DFT results

* potassium chloride: PBEsol longitudinal wave speed c<sub>L</sub> in a polycrystal 3.968 km s⁻¹, polycrystalline transverse sound velocity 2.219 km s⁻¹, Debye temperature from elastic constants 235.5 K; vs experiment: longitudinal speed of sound 3.88 km/s (sylvite), transverse speed of sound 2.175 km/s (295 K, Voigt-Reuss-Hill average of measured elastic constants), Debye temperature 230 K (low-temperature value)
* NbFeSb (space group F-43m): GW (G0W0@PBEsol) calculated VBM–CBM gap 0.36 eV; vs experiment: band gap 0.41 eV (room-temperature FTIR reflectance)
* molybdenum, at 5 GPa: AM05 DOS within ~0.2 eV of E<sub>F</sub> 0.610 states/eV per atom, average electron speed at the Fermi level 8.153 10⁵ m/s, polarization-averaged intraband plasma energy 9.047 eV, ρ<sub>0λ</sub> averaged over transport directions 5.707 10⁻¹⁶ Ω m²; vs experiment: Mo (Im-3m): product of resistivity and mean free path 7.7 10⁻¹⁶ Ω m² (film, 295 K, by Fuchs' model, Fuchs-Sondheimer fit of resistivity against thickness); Mo (Im-3m) at ambient pressure: plasma energy 7.46 eV (Drude fit by eye to infrared optical constants)
* Mg₂MnC₂ (space group P3̄m1, #164): r²SCAN+rVV10 magnetic moment per atom 0.43 μ_B/atom